DFT results

r2SCAN+rVV10 run on RbNb3O2N4 [Immm] finished: G-modulus = 37 GPa, Young's modulus E = 95 GPa
r2SCAN run on ScTiRh5P2 [P4/mmm] finished: ρ = 8.59 g/cm3, signed distance to the hull of all other phases (positive above) = 5 meV/atom, cohesion energy = 5.76 eV atom⁻¹, total density of states (TDOS) at EF = 0.45 per eV per atom
PBEsol run on pyrite FeS2 [Pa-3], at 10 GPa finished: Voigt–Reuss–Hill shear modulus = 171.0 GPa, Hill Young's modulus EH = 410.8 GPa, single-crystal elastic constant C11 = 540.5 GPa, single-crystal elastic constant C12 = 73.20 GPa, single-crystal elastic constant C44 = 138.5 GPa; vs experiment: FeS2 (Pa-3) at ambient pressure: C11 = 381.8 GPa (single crystal, 300 K), C12 = 31 GPa (single crystal, 300 K); FeS2 (pyrite, Pa-3) at ambient pressure: shear modulus = 125.7 GPa (298 K, isotropic average), Young's modulus = 286.8 GPa (298 K, average value), C44 = 109.4 GPa (single crystal, 298 K)
r2SCAN run on LuAg2ScO4 [P2/m] finished: optical dielectric constant calculated with r2SCAN = 5.13
WC run on chalcopyrite CuGaSe2 finished: theoretical bandgap = 0.2 eV; vs experiment: band gap = 1.7 eV (chalcopyrite, direct)
r2SCAN run on HfRe2 [P6_3/mmc] finished: G-modulus = 79 GPa, Young's modulus E = 216 GPa
r2SCAN run on InAlS2 [C2/c] finished: magnetic moment per atom = 0.0 μB/atom
r2SCAN run on V3Sn [Pm-3n] finished: formation energy = -0.1 eV atom⁻¹; vs experiment: formation enthalpy = -66.9 kJ/mol (cubic, 298 K)